Calculated properties

We ran QSGW with the vertex on thiogallate-type cadmium aluminum selenide and found that its band gap by QSGW with the vertex is 3.81 eV and its least direct gap by QSGW with the vertex is 3.81 eV. Experiment gives CdAl2Se4 (I-4) a band gap of 3.08 eV (13 K, optical energy gap) and a band gap of 2.95 eV (single crystal, 295 K, transmittance and reflectance).
We ran QSGW with the vertex on LiLa₂SbO₆ in P2₁/c and found that its band gap by QSGW with the vertex is 7.46 eV and its least direct gap by QSGW with the vertex is 7.75 eV.
When chalcopyrite BeSnAs₂ is calculated with QSGW with the vertex, the band gap by QSGW with the vertex is 1.59 eV and the least direct gap by QSGW with the vertex is 1.86 eV.